r2SCAN gives monoclinic In$_{3}$Pt$_{2}$Mg$_{4}$ [C2/m, no. 12] a bare Drude plasma energy of 5.04 eV, a minimum Drude plasma frequency over polarization directions of 4.13 eV, a lowest plasmon energy of 12.71 eV, a plasmonic figure of merit −ε′/ε″ at 633 nm of 0.56, an absorptance averaged over the solar spectrum in the opaque limit of 32 % and a visible light transmittance of a 10 nm film of 23 %.
r2SCAN+rVV10 predicts that cubic SnIn$_{4}$S$_{4}$ [Pa$\bar{3}$, no. 205] has a calculated lowest direct bandgap including spin-orbit interaction of 1.73 eV.
r2SCAN+U predicts that triclinic SmMnSe$_{2}$O$_{6}$Cl [P$\bar{1}$, no. 2] has a volume per atom of 15.9 Å3/atom. In the lab, it shows a volume of 15.77 Å³/atom (diffraction).
r2SCAN+rVV10 predicts that LaPt$_{2}$(111) on a BaMg$_{2}$Bi$_{2}$(0001) substrate has a shortest interatomic distance across the interface of 2.62 Å and an interfacial dipole shift of -1.07 eV.
r2SCAN gives orthorhombic terbium sesquisulfide [Pnma, no. 62] (T = 300 K) an intragranular κ$_{lat}$ along the a axis (grain size 100 nm) of 2.1 W/mK, an intragranular κ$_{lat}$ along the b axis (grain size 100 nm) of 3.3 W/mK and an intragrain lattice thermal conductivity along c for a grain size of 100 nm of 2.0 W/mK.
r2SCAN shifted to the HSE06 gap gives orthorhombic strontium zinc oxysulfide [Cmcm, no. 63] a refractive index for 589 nm light polarised parallel to the a-axis of 2.27, a RI at 589 nm (along b) of 2.19 and a RI at 589 nm (along c) of 2.10.
rSCAN predicts that NbRuCu4 [F-43m] (remark: doubtful: it includes the strain energy of another functional's geometry) has an enthalpy of formation of -0.02 eV per atom.
r2SCAN predicts that cubic Al$_{2}$Rh [Fm$\bar{3}$m, no. 225] has an enthalpy of formation of -0.73 eV per atom.